## monoclinic C$_4$H$_4$O$_2$N$_2$ (P2$_1$/c)
r²SCAN+rVV10 results
field gradient Vzz (O): 25.4 ×10²¹ V/m²
field gradient's asymmetry (O): 0.54
quadrupole coupling size (O): 15.7 MHz
highest NQR line (O): 4.48 MHz
field gradient Vzz (N): 3.45 ×10²¹ V/m²
field gradient's asymmetry (N): 0.22

## K2W(O2)4 (R-3c)
HSE06 hybrid DFT results
calculated band gap: 4.29 eV

## cubic NbRu$_2$Zn (Fm-3m)
r2SCAN meta-GGA results
bulk modulus: 236 GPa

## tetragonal LaAuGa$_3$ (I4mm), in the unit cell of LaNiGa$_3$
LAK results
density of states within about 0.2 eV of the Fermi level: 0.252 states/eV per atom

## cubic CaYNi$_4$ (F-43m)
r2SCAN meta-GGA results
states at the Fermi level per eV per atom of its element (Ca 3d): 0.25
states at the Fermi level per eV per atom of its element (Y 4d): 0.55
states at the Fermi level per eV per atom of its element (Ni 3d): 0.99

## monoclinic Li$_5$SbO$_4$ (P2$_1$/m)
r2SCAN meta-GGA results
volume: 11.1 Å³/atom

## triclinic AgPb(BF$_4$)F$_2$ (P1)
r²SCAN+rVV10 results
quadrupole coupling size (B): 0.035 MHz
highest NQR line (B): 0.018 MHz

## Au2PdGa (Fmmm)
r2SCAN meta-GGA results
unscreened plasma energy of free electrons: 5.47 eV
least unscreened plasma energy over polarisations: 4.87 eV
plasmonic quality −ε1/ε2 at 633 nm: 0.61
sunlight absorbed by an opaque piece: 35 %
daylight through a 10 nm film: 27 %
width of hyperbolic range: 0.00 eV

## hexagonal Zr$_2$CSi (P6$_3$/mmc)
HSE06 hybrid DFT results
calculated band gap: 0.00 eV

## Sc4PTe3 (Cmmm)
r2SCAN meta-GGA results
volume: 23.8 Å³/atom

## rhombohedral Ca$_2$BiSbO$_6$ (R3), negative charge carriers (e⁻)
HSE06 with spin–orbit coupling results
Seebeck coefficient at 300 K (doping 1e+18 per cm³): -566 μV/K
Seebeck coefficient at 300 K (doping 1e+19 per cm³): -369 μV/K
Seebeck coefficient at 300 K (doping 1e+20 per cm³): -184 μV/K
Seebeck coefficient at 300 K (doping 1e+21 per cm³): -63 μV/K

## triclinic NiCo$_5$O$_{12}$ (P-1)
r²SCAN+U+rVV10 results
Curie Weiss temperature: -93 K

## hexagonal W$_4$Ni$_3$ (P6/mmm)
r2SCAN meta-GGA results
density: 16.12 g/cm³
mean distance to the nearest neighbour: 2.472 Å
lattice constant a: 4.726 Å
lattice constant c: 4.854 Å
mean distance from the W site to its first shell of neighbours: 2.809 Å

## monoclinic Sr$_2$Ag$_2$ZrS$_5$ (C2/m), start: r²SCAN
G0W0 from r²SCAN results
least direct gap by G0W0 from r2SCAN: 1.68 eV
excess of the least direct gap over the band gap by G0W0 from r2SCAN: 0.29 eV

## Y2Sc3 (R-3m)
r2SCAN meta-GGA results
volume: 28.6 Å³/atom

## Lu₄PuN₅ (I4/mmm, tetragonal)
r2SCAN meta-GGA results
mean Bader charge (Lu): 1.92 e
mean Bader charge (Pu): 1.76 e
mean Bader charge (N): -1.89 e

## Ca2Pd3AgAs4 (P-4m2)
r2SCAN meta-GGA results
formation energy: -0.70 eV/atom

## P42/mnm GeO2(100) on P3121 BaZnO2(10-10), fit 2
r²SCAN+rVV10 results
work of separation: 0.920 J/m²
shortest distance across: 1.80 Å
interface dipole: 0.921 eV

## rhombohedral CdS (R3m), (10-14) facet, top layer Cd, then Cd and S, from the bulk band edges
HSE06 hybrid DFT results
surface ionization energy: 6.06 eV
observed: CdS (P63mc): surface ionisation energy = 7.21 eV

## trigonal YHfONS (P3m1), (11-20) facet
r2SCAN meta-GGA results
surface energy: 1.37 J/m2

## orthorhombic Cu$_4$GeSi$_3$O$_{12}$ (Pmm2)
r²SCAN+U+rVV10 results
volume: 11.3 Å³/atom

## P42/mnm RuO2(100) on P63/mmc ZrNi3(10-10), fit 3
r²SCAN+rVV10 results
work of separation: 4.08 J/m²
shortest distance across: 1.82 Å
contact potential: 1.84 eV

## monoclinic KVO$_2$(SO$_4$)·3H$_2$O (P2$_1$)
r2SCAN meta-GGA results
energy above hull: 3 meV/atom
cohesive energy: 4.23 eV/atom
density: 2.41 g/cm³

## tetragonal Y$_2$Ga$_9$Sn (P4/mmm)
r2SCAN meta-GGA results
reflectance (450 nm): 79 %
reflectance (550 nm): 81 %
reflectance (633 nm): 81 %
reflectance (650 nm): 81 %

## SrNb2O6 (P21/c)
r2SCAN meta-GGA results
rms displacement along one axis at 298 K (Sr): 0.082 Å
rms displacement along one axis at 298 K (Nb): 0.062 Å
rms displacement along one axis at 298 K (O): 0.082 Å

## triclinic CuGa$_2$SeS$_3$ (P1)
r2SCAN meta-GGA results
mean Bader basin volume (Cu): 13.7 Å³
mean Bader basin volume (Ga): 13.0 Å³
mean Bader basin volume (Se): 29.2 Å³
mean Bader basin volume (S): 26.6 Å³

## BaAcC4 (C2/m), wavelength: 633, thickness: 10
r2SCAN meta-GGA results
least plasma energy over polarisations: 2.81 eV
ratio of the second-greatest to the greatest of the three principal plasma energies: 0.86
width of the clear window above the lowest plasmon: 1.49 eV
reflectance at 633 nm: 46 %
plasmonic quality −ε1/ε2 at 633 nm: 1.42
lightness L*: 46

## orthorhombic Cs$_2$O$_2$ (Immm), N-on-O substitution, under the most favorable growth conditions for the defect
r²SCAN+rVV10 with HSE06 band edges results
formation energy with Fermi level in mid gap: 1.33 eV

## rock-salt PbS
rev-vdW-DF2 results
shear modulus (Hill average): 30.98 GPa
Young's modulus (Hill average): 77.80 GPa
elastic constant C11: 92.18 GPa
elastic constant C12: 27.43 GPa
elastic constant C13: 39.66 GPa
elastic constant C33: 79.97 GPa
observed: shear modulus = 31.9 GPa (295 K, Voigt-Reuss-Hill average of measured elastic constants), Young's modulus = 70.4 GPa (ultrasonic pulse echo), C11 = 127 GPa (galena, single crystal, 298 K), C12 = 29.8 GPa (300 K)

## TaVS5 (P-1)
PET-MAD-S 1.6 (machine-learned potential) results
remark: without LO-TO splitting
highest zone-center phonon: 462 cm-1

## rhombohedral Na$_2$IrTeO$_6$ (R3)
r2SCAN meta-GGA results
magnetic moment: 0.10 μB/atom

## LaIr2Si2 (P4/nmm)
r2SCAN meta-GGA results
interband ε2 (0.5 eV): 36
interband ε2 (0.75 eV): 27
interband ε2 (1 eV): 36
interband ε2 (1.25 eV): 26
interband ε2 (1.5 eV): 26
interband ε2 (2 eV): 14